r2SCAN+rVV10 run on Br₆Cs₃Sb (#225) finished: net magnetization = 0.00 μ_B/atom
WC run on ordered BeTe₀.₇₅Se₀.₂₅ (#215) finished: calculated energy gap = 1.82 eV
GGA-PBE run on FeNNi (#123) finished: largest atomic magnetic moment = 1.98 μB, volume magnetization μ0M = 0.00 T, modulus of the electron spin polarization P(EF) = 0.0 %, FM stabilisation energy against the most favourable competing order = -16 meV per magnetic atom
r2SCAN meta-GGA run on BiLa₃O₆ (#6) finished: D_calc = 7.36 g cm⁻³, formation energy ΔEcp relative to the most competing phases = 27 meV/atom, E_coh = 6.18 eV/atom
HSEsol run on Cl₃GeKSr₃ (#107) finished: formation enthalpy = -1.70 eV/atom
PET-OMAD-S (machine-learned potential) run on rutile-type iridium dioxide finished: C44 = 113.7 GPa, Poisson's ratio νH in the Hill approximation = 0.343
r2SCAN meta-GGA run on CNTi₂ (#123) finished: D_calc = 5.17 g cm⁻³, formation energy ΔEcp relative to the most competing phases = 6 meV/atom, E_coh = 6.94 eV/atom, DOS(EF) = 0.31 per eV per atom
r2SCAN+rVV10 run on Cl₆O₂OsW (#7) finished: V/N = 21.3 Å³ per atom
rSCAN run on c-boron nitride finished: calculated energy gap = 5.02 eV; vs expt.: band gap 6.4 eV (zincblende, 300 K, indirect)
r2SCAN+rVV10 run on Tl2AgCuTe2 (P4/nmm) finished: D_calc = 8.48 g cm⁻³, formation energy ΔEcp relative to the most competing phases = 45 meV/atom, E_coh = 3.02 eV/atom
r2SCAN+rVV10, from the Fermi surface run on CHf₂Sb₂ (#164) finished: mean intraband plasma frequency = 5.44 eV
GGA-PBE run on SrTl (Pm-3m) finished: formation enthalpy = -0.43 eV/atom
GGA-PBEsol run on B20 cobalt monosilicide (#198), at 4.5 GPa finished: G_VRH = 136.1 GPa, polycrystalline Young's modulus (Hill) = 348.3 GPa, C11 = 442.0 GPa, C12 = 173.5 GPa, C44 = 137.4 GPa, Poisson's ratio νH in the Hill approximation = 0.279; vs expt.: CoSi (P213) at ambient pressure: C11 345.3 GPa (single crystal, 300 K), C12 131.3 GPa (single crystal, 300 K), C44 115.9 GPa (single crystal, 300 K)
r2SCAN+rVV10 run on IP₂SbZn₂ (#15) finished: calculated energy gap = 1.81 eV
r2SCANh run on C₃CsCuN₆Th (#173) finished: net magnetization = 0.00 μ_B/atom
r2SCAN meta-GGA run on GaMn₂Ti (#225) finished: formation enthalpy = -0.27 eV/atom
SevenNet-0 (machine-learned potential) run on Ag₂AuIn (#156) finished: softest optical mode frequency at q = 0 (negative if unstable) = 37.92 1/cm
r2SCAN+rVV10 run on Hg₃I (#65) finished: ωp,mid/ωp,max (principal values) = 0.53
PET-MAD, anharmonic (SCPH), on a structure that the potential relaxed and DFT didn't run on GeB5O7F3 (Cc), temperature: 300 finished: static ω_min in the supercell (SCPH, ML potential, T = 300 K) = 37 1/cm, lowest static phonon frequency among unit-cell-doubling modes at 300 K from SCPH using a machine-learning interatomic potential = 37 1/cm, static frequency of the lowest-lying zone-centre optic mode, provided it is polar, at 300 K by SCPH with a machine-learning interatomic potential = 37 1/cm, anharmonicity measure σ including zero-point motion at 300 K from SCPH with a machine-learned potential = 0.24, MLIP-based SCPH lattice vibrational free energy at 300 K = 91.9 meV/atom, lowest temperature of dynamical stability from SCPH with an MLIP = 0.0 K
r2SCAN+rVV10 run on Br₃IrY₃ (#11) finished: transport spin polarization (negative if minority spins dominate) = 0.0 %, √⟨v_F²⟩ = 2.54 10⁵ m/s, smallest principal plasma frequency = 0.27 eV, resistivity × mean free path (ρλ) = 60.7 10⁻¹⁶ Ω m², best-axis ρλ product = 26.8 10⁻¹⁶ Ω m², ħω_p (max) = 2.24 eV
r2SCAN+D4 run on 1T-HfTe2 (P-3m1) finished: D_calc = 7.62 g cm⁻³, formation energy ΔEcp relative to the most competing phases = -133 meV/atom, DOS(EF) = 0.10 per eV per atom
r2SCAN meta-GGA run on C₈Hf₇W₂ (#164), no spin finished: D_calc = 13.46 g cm⁻³, E_coh = 8.01 eV/atom, DOS(EF) = 0.17 per eV per atom
r2SCAN+U fit to orders, Monte Carlo run on iron(III) antimonate (FeSbO₄) (#109), transition: Néel finished: Néel point from a spin-model fit to magnetic orders = 180 K
DFT-LDA run on ordered Ge₀.₇Si₀.₃ (#8), neutral Ge vacancy (V_Ge) (site 3 of 4), 30-atom cell finished: calculated gap between the highest occupied and lowest unoccupied levels = 0.000 eV